{"formula": "intermetallic MnAgAu₂", "sg": "#123", "xc": "r²SCAN", "bulk elastic modulus [GPa]": 120}
{"formula": "scandium bismuth telluride Sc₆Bi₅Te", "sg": "#12", "case": "(131) slab, top layer Sc₆Bi₅Te, then Sc₆Bi₅Te", "xc": "r2SCAN+rVV10", "Δz of surface Sc (positive away from the slab center) [angstrom]": -0.21, "Δz of surface Bi (positive away from the slab center) [angstrom]": 0.21, "Δz of surface Te (positive away from the slab center) [angstrom]": 0.10}
{"formula": "calcium tin oxide CaSnO₃", "sg": "#15", "xc": "r²SCAN", "energy above the convex hull [meV atom⁻¹]": 30, "cohesive energy E_c [eV atom⁻¹]": 5.24, "calculated density [g cm⁻³]": 5.49, "formation enthalpy with spin-orbit coupling [eV atom⁻¹]": -2.465, "measured": "CaSnO3 (perovskite type, Pnma): density 5.572 g/cm³ (X-ray cell volume)"}
{"formula": "TaMoN2", "sg": "P321", "xc": "WC", "electronic density of states near the Fermi level (within about 0.4 eV) [states/eV per atom]": 0.542}
{"formula": "intermetallic BaZnAl₃", "sg": "#119", "case": "(100) slab, 8.9 Å film", "xc": "r²SCAN", "electronic density of states near the Fermi level (within about 0.2 eV) [states/eV per atom]": 0.483}
{"formula": "SrAg12", "sg": "I4/mmm", "xc": "r²SCAN", "product of resistivity and electron mean free path along the least favourable axis [×10⁻¹⁶ Ω m²]": 14.1}
{"formula": "intermetallic Mg₃Mo₂WRh₆", "sg": "#65", "xc": "r²SCAN", "volume [Å³ per atom]": 14.7}
{"formula": "palladium telluride PdTe₂", "sg": "#186", "case": "pH: 0", "xc": "a Pourbaix diagram (r2SCAN, with tabulated energies of ions and oxides)", "energy above the Pourbaix hull at pH = 0 and E = 0.8 V [eV atom⁻¹]": 0.66, "fraction of non-O, non-H atoms dissolved or released as gas at pH 0 and 0.8 V [%]": 100, "V(O-containing solid products)/V(parent) at pH 0, E = 0.8 V": 0.0}
{"formula": "intermetallic Ba₃PdBi₂", "sg": "#62", "xc": "r2SCAN+rVV10", "⟨q_Bader⟩(Ba) [e]": 1.21, "⟨q_Bader⟩(Pd) [e]": -0.82, "⟨q_Bader⟩(Bi) [e]": -1.41}
{"formula": "copper tungsten selenide Cu₂WSe₄", "sg": "#111", "xc": "r2SCAN+rVV10 and r2SCAN", "maximum longitudinal piezoelectric modulus e [C/m²]": 0.07, "max. longitudinal piezo coefficient d [pC/N]": 2.7, "largest piezoelectric shear constant d [pC/N]": 6.1, "abs(d_h) [pC/N]": 0.0, "maximum longitudinal piezoelectric voltage coefficient g_33* [mV m/N]": 43.4, "largest squared thickness coupling factor [%]": 0.3}
{"formula": "ordered CdS₀.₂₅Se₀.₅Te₀.₂₅", "sg": "#160", "case": "+1% biaxial strain in the (10-10) plane", "xc": "MACE-MPA-0 (machine-learned potential)", "strain energy E_s [meV atom⁻¹]": 1.125, "mean in-plane normal stress in the tension-positive convention [GPa]": 0.585}
{"formula": "Rb₃TaTe₂Po₂", "sg": "#42", "xc": "WC", "harmonic average of the effective mass of holes over crystal directions [mₑ]": 0.696}
{"formula": "strontium silver zirconium fluoride SrAg₂ZrF₈", "sg": "#47", "xc": "r²SCAN", "shear modulus μ [GPa]": 23.3, "Young's modulus (Y) [GPa]": 63.3, "ν": 0.36, "calculated density [g cm⁻³]": 5.18, "bulk modulus −V(∂P/∂V) [GPa]": 72.0, "universal anisotropy index A^U": 0.77}
{"formula": "Sc₆AsS₄", "sg": "#63", "xc": "r²SCAN", "EFG V_zz (As) [×10²¹ V/m²]": 9.57, "electric field gradient asymmetry η at the arsenic nucleus": 0.69, "magnitude of the As quadrupole coupling constant [MHz]": 72.0, "frequency of the uppermost As NQR line [MHz]": 38.7}
{"formula": "C₆H₁₆Cl₂N₂", "sg": "#14", "xc": "r2SCAN+rVV10", "EFG V_zz (N) [×10²¹ V/m²]": 1.97, "electric field gradient asymmetry η at the nitrogen nucleus": 0.07, "magnitude of the N quadrupole coupling constant [MHz]": 0.973, "frequency of the uppermost N NQR line [MHz]": 0.745, "EFG V_zz (Cl) [×10²¹ V/m²]": -1.86, "electric field gradient asymmetry η at the chlorine nucleus": 0.78}
{"formula": "scheelite-type LuVO₄", "case": "substitutional Mo on the vanadium site", "xc": "r2SCAN with HSE06 band edges", "remark": "further charges may be stable", "number of unpaired electrons in the +1 charge state": 0.00, "number of unpaired electrons in the 0 charge state": 1}